Calculated properties

At the r2SCAN+rVV10 level, SrNaSb (P$\bar{6}$2m) shows a volume of 31.4 Å³ per atom. At the r2SCAN level, Tm$_4$Si$_2$O$_7$S$_3$ (I4$_1$/amd) shows a volume of 13.9 Å³ per atom. Experimentally, it has a volume of 14.05 Å³/atom (diffraction). According to r2SCAN, Al$_2$CoY (Cmmm) has a volume of 18.4 Å³ per atom. At the r2SCAN+rVV10 level, C$_6$H$_{15}$AgF$_6$N$_3$P (P$\bar{1}$) shows a volume of 8.5 Å³ per atom. As measured, C6H15AgF6N3P (P-1) has a volume of 9.04 Å³/atom (150 K, diffraction). According to r2SCAN+U, Li5NiSi2O8 (C2) has a volume of 10.3 Å³ per atom. At the r2SCAN level, Fe$_3$Ti$_2$Ge$_2$ (R3m) shows a volume of 13.4 Å³ per atom. At the PBEsol level, TiPt (P4/nmm) shows a volume of 15.7 Å³ per atom. As measured, TiPt (Pm-3m) has a volume of 16.26 Å³/atom (diffraction). According to r2SCAN, TaRuO$_5$ (Cc) has a volume of 11.4 Å³ per atom.